{"formula": "intermetallic Cu3Pt", "sg": "R-3m, no. 166", "xc": "hybrid DFT (HSE06)", "ΔEf [eV atom⁻¹]": -0.09, "measured": "Cu3Pt (Pm-3m): formation enthalpy = -43.19 kJ/mol (powder, direct synthesis calorimetry)"}
{"formula": "Hf2Te3OCl4", "sg": "Cm", "xc": "r2SCAN+D3(BJ)", "ΔEf [eV atom⁻¹]": -1.67}
{"formula": "ordered Hf0.75Zr0.25V2", "sg": "P3m1, no. 156", "xc": "DFT (r2SCAN)", "ΔEf [eV atom⁻¹]": 0.03}
{"formula": "strontium calcium sulfide (SrCa2S3)", "sg": "Immm, no. 71", "xc": "DFT (r2SCAN)", "ΔEf [eV atom⁻¹]": -2.44}
{"formula": "Ag0.1Cu0.9GaO2", "sg": "R-3m, no. 166", "case": "random alloy", "xc": "DFT (r2SCAN)", "ΔEf [eV atom⁻¹]": -1.50}
{"formula": "cadmium mercury zinc sulfide (Cd2HgZnS4)", "sg": "P-4m2, no. 115", "xc": "DFT (LDA)", "ΔEf [eV atom⁻¹]": -0.60}
{"formula": "MgO10P2V2", "sg": "C2/m, no. 12", "xc": "r2SCAN+U", "ΔEf [eV atom⁻¹]": -2.61}
{"formula": "YAu8Ga2", "sg": "C2/m", "xc": "DFT (r2SCAN)", "ΔEf [eV atom⁻¹]": -0.33}